HSE06 gives cubic TaRh (Pm3̄m, No. 221) (on the lattice of ScRh) a calculated E_g of 0.00 eV. Experimentally, unstrained TaRh (phase not stated) has a band gap of 0 eV (a metal, no gap).

DD-r2SCANH with spin-orbit coupling gives tetragonal lanthanum vanadate a calculated E_g of 5.67 eV. When LaVO4 (monoclinic monazite, P21/c) is measured, the band gap is 3.5 eV (powder).

r2SCAN+U gives Mg30CoCrO32 (P4/mmm) a calculated E_g of 0.98 eV.

HISS gives tetragonal SrLaFe₂O₅ (P4/mmm, No. 123) a calculated E_g of 0.00 eV.

r2SCAN predicts that cubic Ba₂MgIrO₆ (Fm3̄m, No. 225) has a calculated E_g of 0.48 eV.

r2SCANh predicts that hexagonal Al₃NP₂ (P6₃mc, No. 186) has a calculated E_g of 1.09 eV.

r2SCAN gives hexagonal Ho₃CuSiS₇ (P6₃, No. 173) (remark: 4f levels left out) a calculated E_g of 2.10 eV.

HSE06 predicts that rhombohedral Ba₄ZnIr₃O₁₂ (R3̄m, No. 166) has a calculated E_g of 0.55 eV.

PBEsol gives NaScTi2O6 (R3) a calculated E_g of 3.20 eV.

r2SCAN+U predicts that monoclinic NiSn₃F₉ (Cc, No. 9) has a calculated E_g of 0.75 eV.

HSE06 gives tetragonal YScRhPt (P4mm, No. 99) a calculated E_g of 0.00 eV.

r2SCAN predicts that monoclinic Na₂PuZr₂S₆ (C2/m, No. 12) has a calculated E_g of 0.00 eV.

vdW-DF predicts that trigonal Rb₂Sn₂AsBi (P3m1, No. 156) has a calculated E_g of 0.22 eV.

HSE06 predicts that tetragonal Cu₂InGaS₄ (I4̄, No. 82) has a calculated E_g of 1.67 eV.

DSH predicts that orthorhombic CsMgAgSe₂ (Cmme, No. 67) has a calculated E_g of 3.98 eV.

HSE06 predicts that rhombohedral Sc₂BiAs (R3̄m, No. 166) has a calculated E_g of 0.00 eV.